DFT results

Rh2ZnSi (space group Fm-3m) / r2SCAN meta-GGA / volume per atom: 12.8 A^3/atom
K4Zn3SnF12 (space group Im-3m) / r2SCAN meta-GGA / volume per atom: 14.9 A^3/atom
Pb6CdSnSe8 (space group P2/m), uniaxial strain ε = -0.5% along [100] / r2SCAN meta-GGA / volume per atom: 28.3 A^3/atom
PrPm5N6 (space group C2/m) / r2SCAN meta-GGA / volume per atom: 16.8 A^3/atom
Cd2CoPtN (space group P4/mmm) / r2SCAN meta-GGA / volume per atom: 15.1 A^3/atom
La2Pd2ZnHgGa4 (space group C222) / HISS+SOC / volume per atom: 20.3 A^3/atom
MgSeO4 (space group Imma) / HSE06 hybrid DFT / volume per atom: 12.0 A^3/atom
InGeSiAs (space group I2_12_12_1) / r2SCAN meta-GGA / volume per atom: 24.5 A^3/atom
MgCu2-type ZrZn2 / DFT (PBE) / volume per atom: 16.9 A^3/atom [lab value: volume = 16.86 Å³/atom (diffraction)]
Pd5Se8 (space group F-43m) / r2SCAN meta-GGA / volume per atom: 22.2 A^3/atom
TaMoAs2 (space group Imm2), +2% equibiaxial strain in (100) / DFT-LDA / volume per atom: 16.6 A^3/atom
LaZnGa (space group P6_3mc) / r2SCAN meta-GGA / volume per atom: 23.2 A^3/atom
MgBeGe2P4 (space group I-4) / CHGNet 0.3.0+D3(BJ) (machine-learned potential) / volume per atom: 19.3 A^3/atom
Sm2Pd2Cd (space group P4/mbm) / r2SCAN meta-GGA / volume per atom: 22.8 A^3/atom
Gd2RhIr (space group Fm-3m) / r2SCAN meta-GGA / volume per atom: 20.5 A^3/atom
BaSrZnO3 (space group Cmcm) / r2SCAN meta-GGA / volume per atom: 17.8 A^3/atom
Sc4MnGe8 (space group Pmm2) / r2SCAN meta-GGA / volume per atom: 18.2 A^3/atom
HfZr3O8 (space group P1) / r2SCAN meta-GGA / volume per atom: 11.3 A^3/atom
CaAg3Ga2 (space group Cmmm) / vdW-DF3-opt2 / volume per atom: 19.5 A^3/atom
BeCuAgGeTe4 (space group I-4) / r2SCAN+SOC / volume per atom: 27.3 A^3/atom
Ca2MgAl (space group Fm-3m) / r2SCAN meta-GGA / volume per atom: 27.8 A^3/atom
SnSi6C3Ge4 (space group R3m) / r2SCAN meta-GGA / volume per atom: 17.2 A^3/atom
Ba3YB9O18 (space group P6_3/m) / r2SCAN meta-GGA / volume per atom: 12.3 A^3/atom [lab value: volume = 12.20 Å³/atom (293 K, diffraction)]
YScB4 (space group P6/mmm) / r2SCAN meta-GGA / volume per atom: 11.1 A^3/atom